When Li2CuCl3 (#44) is calculated with r²SCAN, the energy separation ΔE to the next valence band is 0.13 eV.
When a missing nitrogen atom in Li5Zn2GaN4 (#82) is calculated with the study of a defect in HSE06 (with r2SCAN's lattice and size correction), the HSE06 donor ionization energy is 0.14 eV and the HSE06-calculated depth of the deepest anion vacancy defect level, measured from the nearer of the VBM and CBM is 0.40 eV.
When p-type conduction in Hf2(CN2)N2 (#164) is calculated with r2SCAN+SOC, the S at carrier concentration 1e+18 cm⁻³ and T = 900 K is 757 μV K⁻¹, the S at carrier concentration 1e+19 cm⁻³ and T = 900 K is 559 μV K⁻¹, the S at carrier concentration 1e+20 cm⁻³ and T = 900 K is 361 μV K⁻¹ and the S at carrier concentration 1e+21 cm⁻³ and T = 900 K is 175 μV K⁻¹.
We ran r²SCAN on epsilon-Cu3Sn (Pmmn) (+3.6% shear strain between [100] and [010]) and found that its mean nearest-neighbour (NN) spacing is 2.604 Å, its distance from tin to the closest atom in its first coordination shell is 2.671 Å and its d_max from Sn to its first coordination shell is 2.767 Å.
When Mg14InSn (#123) is calculated with r²SCAN, the V_zz at the In nucleus is 4.17 ×10²¹ V/m², the EFG asymmetry (In) is 0.00, the absolute value of the nuclear quadrupole coupling constant of indium is 77.9 MHz and the highest-frequency In NQR line is 13.0 MHz.
When the random-alloy phase of Mg0.75Zn0.25GeP2 (#122) is calculated with HSE, the calculated band gap is 2.09 eV.
We ran r2SCAN with HSE06 band edges on the silver self-interstitial in YAgSe2 (#19) and found that its ε(0/+) − E_v is 2.00 eV and its E_c − ε(0/+) is 0.05 eV.
When S on O's site in MgSeO4 (Pnma) (site 4c at 0.12 0.25 0.79) is calculated with HSE, the ε(0/2+) − E_v is 1.80 eV and the E_c − ε(0/2+) is 3.83 eV.
We ran r2SCAN+rVV10 on AuSnBi2 (P4/nmm) and found that its imaginary dielectric function ε_2 (interband only) at 0.5 eV is 69, its imaginary dielectric function ε_2 (interband only) at 0.75 eV is 58, its imaginary dielectric function ε_2 (interband only) at 1 eV is 47, its imaginary dielectric function ε_2 (interband only) at 1.25 eV is 38, its imaginary dielectric function ε_2 (interband only) at 1.5 eV is 30 and its imaginary dielectric function ε_2 (interband only) at 2 eV is 25.
We ran r²SCAN on MgScGa2 (#123) and found that its min. optical phonon freq. at Γ (imag. as negative) is 111.7 cm-1.
When the (001) surface of Lu6Ge4O17 (P2/c) (ending in Lu over O and O, from the bulk band edges) is calculated with r²SCAN, the surface ionisation energy is 5.53 eV.
We ran r²SCAN on MnCo3Ge2 (#164) and found that its average Mn Bader charge is 0.62 e, its average Co Bader charge is -0.20 e and its average Ge Bader charge is -0.01 e.
We ran DD-RSH-CAM on Sc on Sb's site in Ba2ScSbO6 (Fm-3m) and found that its ε(2-/-) − E_v is 1.93 eV and its E_c − ε(2-/-) is 4.92 eV.
We ran mTASK on P (Amm2) (+1% biaxial strain in the (001) plane) and found that its calculated band gap is 1.82 eV. Experimentally, unstrained P (orthorhombic black phosphorus (A17), Cmce) has a band gap of 0.35 eV.
When Nb3V3Ru2 (#38) (1/1 superlattice) is calculated with r²SCAN, the crystallographic density D_x is 8.739 g/cm^3, the mean nearest-neighbour (NN) spacing is 2.680 Å, the lattice parameter along the a axis is 4.369 Å, the cell parameter along the b axis is 6.259 Å, the c-axis length is 8.805 Å and the mean nearest-neighbour (NN) distance of niobium for a coordination number of 8 is 2.695 Å.
We ran r2SCAN with HSE06 band edges on a missing tantalum atom in Ta2Ni3S8 (#55) (remark: further charges may be stable) and found that its ZPL energy for hole capture by the -1 charge state is 0.83 eV, its structural relaxation energy after a defect of charge -1 captures a hole is 0.05 eV, its E_em (radiative h⁺ capture, initial charge -1) is 0.78 eV and its emission linewidth at room temperature for hole capture by the -1 charge state is 0.12 eV.
We ran r²SCAN on ordered Ca2Si0.5Ge0.5O4 (#65) and found that its electron effective mass is 0.48 m_0.
When Zn3ScAlO6 (#160) is calculated with r²SCAN (remark: signs depend on the cell's orientation), the linear electrooptic coefficient r13 (electronic only) is -0.25 pm/V, the linear electrooptic coefficient r51 (electronic only) is -0.26 pm/V, the linear electrooptic coefficient r22 (electronic only) is -0.03 pm/V and the linear electrooptic coefficient r33 (electronic only) is -0.01 pm/V.
We ran r2SCAN+U, with PBEsol+U's ε∞ on Be19CrO20 (#131) and found that its ε(0) is 7.3.
When Cu2FeO4 (#141) is calculated with r2SCAN+U, the E_f is -0.97 eV per atom.
We ran SevenNet-l3i5 (machine-learned potential) on Rb2NaInF6 (I4/m) and found that its average volume per atom is 17.4 Å³/atom.
When Sr5V3O13 (#176) is calculated with r²SCAN, the mean onsite force constant of the strontium atoms is 108 N/m, the mean onsite force constant of the vanadium atoms is 836 N/m and the mean onsite force constant of the oxygen atoms is 218 N/m.
We ran r²SCAN on PdPtCuAu (#99) and found that its Pt–Cu nearest-neighbor distance is 2.62 Å, its Cu–Au nearest-neighbor distance is 2.69 Å and its smallest palladium–palladium separation d_min is 2.79 Å.
We ran HSE06+SOC on defect chalcopyrite HgIn2Se4 and found that its undoped electrical conductivity over relaxation time at 900 K is 0.0011 ×10¹⁸ per Ω m s.